Computed values

[r²SCAN] Mg2SnPbS2Se2 (space group Cm, monoclinic), under uniaxial strain of -1% in the [001] direction: lowest optical phonon at the zone centre (negative if imaginary) = 36.14 cm⁻¹, mean electronic relative permittivity = 9.071, long-wavelength refractive index (mean over directions) = 3.012
[r²SCAN] MgTaRh2 (space group P4/mmm, tetragonal): calculated band gap with spin-orbit coupling = 0.00 eV
[r2SCAN with HSE06 band edges] Cd3ZnO4 (space group Pmn21, orthorhombic), Pm_Cd, 2a position (0, 0.16, 0), optimal growth conditions for forming this defect (remark: further charges may be stable; Its formation energy is below zero at every Fermi level, so either the crystal takes up this defect in bulk, or a competing phase that would limit it isn't listed): formation energy with Fermi level in mid gap = -1.18 eV
[r2SCAN+rVV10 with HSE06 band edges] RuTe2(111) [Pa-3]/WSe2(0001) [P63/mmc] interface: valence offset (film less substrate) = -0.691 eV, conduction offset (film less substrate) = -1.41 eV
[r²SCAN] SrPd2Sn (space group R-3m, rhombohedral): plasma frequency = 6.02 eV, rms Fermi velocity = 8.33 ×10⁵ m/s, resistivity times mean free path = 12.0 ×10⁻¹⁶ Ω m², lowest plasma frequency = 2.90 eV, highest plasma frequency = 7.08 eV, resistivity times mean free path along best axis = 8.90 ×10⁻¹⁶ Ω m²
[r2SCAN+SOC] CrMnCoGe (space group F-43m, cubic): spin magnetisation = 0.46 T
[HSE] Na3GaI4 (space group I4/mmm): calculated band gap = 2.76 eV
[r2SCAN+U] huntite-type cerium scandium borate, (10-11) facet, outermost layer 2 O, subsurface Sc, from the bulk band edges: surface ionization energy = 5.17 eV
[GGA-PBEsol] Mo2Co3Si (space group P63/mmc, hexagonal), (10-12) facet, nonmagnetic calculation: surface energy = 3.16 J/m2
[HSE] C12H9GdN2O8 (space group Cc): calculated least direct gap = 3.14 eV
[r²SCAN] BeCdSn2P4 (space group I-4), (103) surface (remark: may be polar): surface energy = 0.85 J/m2
[r²SCAN] Zr3TiMn8 (space group P3m1, trigonal): density = 6.56 g/cm³, cohesive energy = 4.12 eV/atom, states at Fermi level = 0.52 per eV per atom
[HSE] Tl2AgUS4 (space group P2/m): calculated band gap = 0.84 eV
[r²SCAN] Er2CoAl3 (space group P63/mmc, hexagonal): nearest neighbours (Co–Al) = 2.64 Å, nearest neighbours (Er–Al) = 3.09 Å
[r²SCAN] ZrNb3C4 (space group R-3m, rhombohedral): density = 7.44 g/cm³, energy above competing phases = 9 meV/atom, cohesive energy = 7.66 eV/atom, states at Fermi level = 0.34 per eV per atom
[HSE] zinc monoselenide (ZnSe), V_Zn-V_Zn (remark: v_Zn–v_Zn can rearrange into a lower defect): binding energy (positive if they attract) (Fermi level at mid-gap) = -0.37 eV, binding energy (positive if they attract) (Fermi level at the conduction band's bottom) = -1.75 eV
[r²SCAN] Y9In3C2 (space group P-3m1, trigonal): states at the Fermi level = 0.49 per eV per atom
[MACE-MPA-0 (machine-learned potential)] Ga4B3N7 (space group R3, rhombohedral): elastic constant C44 = 114.4 GPa, Poisson's ratio (Hill average) = 0.254, Vickers hardness (empirical estimate) = 19.25 GPa, longitudinal speed of sound in a polycrystal = 8.360 km/s, transverse speed of sound in a polycrystal = 4.802 km/s, elastic Debye temperature = 769.6 K
[r²SCAN] Ba8Ag2Au3 (space group Cmmm, orthorhombic): absorption of a small sphere in water (400 to 700 nm) = 39 μm²/μm³, absorption of a small sphere in water (700 to 1350 nm) = 8.6 μm²/μm³
[r²SCAN] Sr2AuGa3 (space group P-6m2, hexagonal): field gradient Vzz (Sr) = -2.01 ×10²¹ V/m², field gradient's asymmetry (Sr) = 0.00, quadrupole coupling size (Sr) = 14.8 MHz, highest NQR line (Sr) = 2.47 MHz
[r2SCAN+U] MgZnMn2O6 (space group R3), at 600 K: cubic forces at classical thermal displacements percent of harmonic = 19, four phonon percent of heat carrying phonons scattering = 14, tunnelling percent of conductivity = 9
[r2SCAN+U] Mn2FeGeO6 (space group Pna21, orthorhombic): bulk modulus = 149 GPa
[r²SCAN] MnIn4SnS8 (space group R3m, rhombohedral): sizes of spin moments (with spin-orbit coupling, Mn) = 4.27 μB, net spin moment (with spin-orbit coupling) = 4.78 μB per formula unit
[r²SCAN] La5Y11O24 (space group P1, triclinic): elastic constant (C24) = 0.6 GPa, elastic constant (C25) = 0.4 GPa, elastic constant (C26) = -7.5 GPa, elastic constant (C34) = 0.4 GPa, elastic constant (C35) = 0.1 GPa, elastic constant (C36) = 10.2 GPa
[r2SCAN+U+rVV10 shifted to the HSE06 gap] Mn3GeCl8 (space group R-3m): refractive index at long wavelengths = 1.93, electronic permittivity = 3.73, refractive index at 589 nm = 1.98, birefringence at long wavelengths = 0.078, birefringence at 589 nm = 0.087, Abbe number = 26
[r2SCAN+rVV10] PbSnS2 (space group Pmn21, orthorhombic): calculated band gap = 1.35 eV [lab value: PbSnS2 (Pnma): optical gap 1.05 eV]
[r2SCAN with HSE06 band edges] Dy3CuGeSe7 (space group P63, hexagonal), V_Se, Wyckoff position 6c at (0.09, 0.57, 0.75) (remark: further charges may be stable): zero phonon line (electron capture at charge +2) = 1.23 eV, classical barrier to nonradiative capture (electron capture at charge +2) = 0.03 eV
[HSE] common salt (NaCl): calculated least direct gap = 6.55 eV [lab value: band gap 8.5 eV (NaCl type)]
[r2SCAN+rVV10 with HSE06 band edges] HfO2(100) [P42/nmc]/ErNiSb(110) [F-43m] interface (remark: 4f levels left out): valence offset (film less substrate) = -4.58 eV, conduction offset (film less substrate) = 1.33 eV
[r2SCAN+rVV10] germanium(II) selenide (GeSe) (space group R-3m, rhombohedral) (remark: without LO-TO splitting): highest zone-center phonon = 259 cm-1 [lab value: GeSe (gamma, hexagonal layered, P63mc): highest zone-centre phonon 269 cm⁻¹ (Raman spectroscopy)]
[r²SCAN] Ag2ZnIn2S5 (space group Cm, monoclinic): electron Frohlich coupling = 0.391, electron polaron binding = 14 meV, electron polaron mass = 0.16 m_e, hole Frohlich coupling = 1.11, hole polaron binding = 39 meV, hole polaron mass = 1.1 m_e
[optB86b-vdW] Hf3In (space group P63/mmc, hexagonal) (remark: without LO-TO splitting): highest zone-center phonon = 161 cm-1